Calculated properties

tetragonal Rb2CrSnBr6 in I4/mmm, 119Sn Mössbauer spectrum / r2SCAN+rVV10 / Sn isomer shift relative to CaSnO3 or SnO2 3.96 mm/s / tin quadrupole splitting Δ -0.28 mm/s / Vzz(Sn) 3.37 ×10²¹ V/m² / Sn quadrupolar asymmetry parameter ηQ 0.00
tetragonal CdBeO2 in I-42d, (101)-oriented surface, half a layer of O termination above Cd, from the bulk band edges / HSE / surface electron affinity χ 3.3 eV
rhombohedral GeBi2Te4 in R-3m / vdW-DF-C09 / average electron effective mass 0.10 m₀
Pt2Au7 in P-62m / r²SCAN / ε2 at 3 eV excluding the intraband (Drude) term 9.8 / ε2 at 5 eV excluding the intraband (Drude) term 5.4
tetragonal ScRhNi2 in P4/mmm / SevenNet-0 (machine-learned potential) / minimum optical phonon frequency ω_min at the Γ point (imaginary modes negative) 119.9 cm⁻¹
SnCSi in Imm2, +2.4% biaxial strain in the (001) plane / GGA-PBEsol / volume per atom 17 Å³/atom
orthorhombic Y5In2Si2 in Cmce / r²SCAN / density of states at the Fermi energy 0.81 per eV per atom
olivine lithium nickel phosphate / HSEsol / calculated smallest direct gap 5.50 eV; vs lab value: optical gap = 5.1 eV (powder, main absorption edge in diffuse reflectance)
monoclinic Ag2TcF8 in C2/m / r2SCAN+rVV10 / saturation magnetisation μ_0M_s 0.076 T / spin polarisation at the Fermi level 100 %
Cs3SnGe2Cl9 in P-3m1 / r2SCAN+rVV10 shifted to the HSE06 gap / n(0) 2.32 / ε∞ 5.40 / optical constant n at 589 nm 2.53 / long-wavelength birefringence 0.001 / optical anisotropy Δn (589 nm) 0.001 / direct absorption onset at α = 1 μm⁻¹ 1.25 eV
ZrPtBi in I4/mmm / r2SCAN+rVV10 / volume per atom 24 Å³/atom
rhombohedral La3SnO6 in R-3, interstitial zinc / r2SCAN, against HSE06's band edges / position of the defect's donor level below E_CBM 1.60 eV / acceptor CTL w.r.t. VBM 1.71 eV / depth of the deepest CTL from the closest band edge 1.60 eV